First-principles data

Y6MoO12 (space group R-3); r2SCAN meta-GGA; average linear thermal expansion coefficient at 300 K 8.7 ×10⁻⁶ K⁻¹; mean coefficient of linear thermal expansion from 300 to 1000 K 9.9 ×10⁻⁶ K⁻¹; coefficient of thermal expansion at 300 K in the full quasiharmonic approximation 9.1 ×10⁻⁶ K⁻¹; average Gruneisen parameter at 300 K 1.63; thermal pressure slope α_V·K_T at 300 K 4.0 MPa/K; volumetric expansion from zero-point vibrations relative to the static lattice 0.67 % of volume
chalcopyrite CdSiAs2; r2SCAN meta-GGA; average linear thermal expansion coefficient at 300 K 5.9 ×10⁻⁶ K⁻¹; mean coefficient of linear thermal expansion from 300 to 1000 K 6.5 ×10⁻⁶ K⁻¹; coefficient of thermal expansion at 300 K in the full quasiharmonic approximation 6.0 ×10⁻⁶ K⁻¹; average Gruneisen parameter at 300 K 0.75; thermal pressure slope α_V·K_T at 300 K 1.2 MPa/K; volumetric expansion from zero-point vibrations relative to the static lattice 0.41 % of volume
cubic BaF2 (space group Fm-3m); r2SCAN meta-GGA; average linear thermal expansion coefficient at 300 K 18.0 ×10⁻⁶ K⁻¹; mean coefficient of linear thermal expansion from 300 to 1000 K 18.9 ×10⁻⁶ K⁻¹; coefficient of thermal expansion at 300 K in the full quasiharmonic approximation 19.9 ×10⁻⁶ K⁻¹; average Gruneisen parameter at 300 K 1.65; thermal pressure slope α_V·K_T at 300 K 3.2 MPa/K; volumetric expansion from zero-point vibrations relative to the static lattice 0.78 % of volume; vs experiment: Grüneisen parameter = 1.57 (CaF2 structure, thermodynamic)
hexagonal perovskite Ba5Nb4O15; r2SCAN meta-GGA; average linear thermal expansion coefficient at 300 K 12.9 ×10⁻⁶ K⁻¹; mean coefficient of linear thermal expansion from 300 to 1000 K 13.9 ×10⁻⁶ K⁻¹; coefficient of thermal expansion at 300 K in the full quasiharmonic approximation 14.4 ×10⁻⁶ K⁻¹; average Gruneisen parameter at 300 K 1.97; thermal pressure slope α_V·K_T at 300 K 4.6 MPa/K; volumetric expansion from zero-point vibrations relative to the static lattice 0.62 % of volume
alpha-GeTe (space group #160); r2SCAN+rVV10; average linear thermal expansion coefficient at 300 K 14.1 ×10⁻⁶ K⁻¹; mean coefficient of linear thermal expansion from 300 to 1000 K 14.2 ×10⁻⁶ K⁻¹; coefficient of thermal expansion at 300 K in the full quasiharmonic approximation 15.5 ×10⁻⁶ K⁻¹; average Gruneisen parameter at 300 K 0.96; thermal pressure slope α_V·K_T at 300 K 1.4 MPa/K; volumetric expansion from zero-point vibrations relative to the static lattice 0.23 % of volume; vs experiment: linear thermal expansion coefficient = 23 10⁻⁶/K (298 K)
orthorhombic TiCuSi (space group #62); r2SCAN meta-GGA; average linear thermal expansion coefficient at 300 K 9.9 ×10⁻⁶ K⁻¹; mean coefficient of linear thermal expansion from 300 to 1000 K 10.9 ×10⁻⁶ K⁻¹; coefficient of thermal expansion at 300 K in the full quasiharmonic approximation 10.3 ×10⁻⁶ K⁻¹; electronic contribution to the thermal expansion coefficient 0.2 ×10⁻⁶ K⁻¹; average Gruneisen parameter at 300 K 1.70; thermal pressure slope α_V·K_T at 300 K 4.6 MPa/K
hexagonal TaFeB (space group #189); r2SCAN meta-GGA; average linear thermal expansion coefficient at 300 K 5.9 ×10⁻⁶ K⁻¹; mean coefficient of linear thermal expansion from 300 to 1000 K 6.9 ×10⁻⁶ K⁻¹; coefficient of thermal expansion at 300 K in the full quasiharmonic approximation 6.0 ×10⁻⁶ K⁻¹; average Gruneisen parameter at 300 K 1.48; thermal pressure slope α_V·K_T at 300 K 4.6 MPa/K; volumetric expansion from zero-point vibrations relative to the static lattice 0.53 % of volume
tetragonal FeSi2 (space group #123); r2SCAN meta-GGA; average linear thermal expansion coefficient at 300 K 12.8 ×10⁻⁶ K⁻¹; coefficient of thermal expansion at 300 K in the full quasiharmonic approximation 15.0 ×10⁻⁶ K⁻¹; electronic contribution to the thermal expansion coefficient 0.1 ×10⁻⁶ K⁻¹; average Gruneisen parameter at 300 K 2.51; thermal pressure slope α_V·K_T at 300 K 7.1 MPa/K; volumetric expansion from zero-point vibrations relative to the static lattice 0.90 % of volume; vs experiment: FeSi2 (Cmce): linear thermal expansion coefficient = 7.7 10⁻⁶/K (polycrystal, 273 K, dilatometry)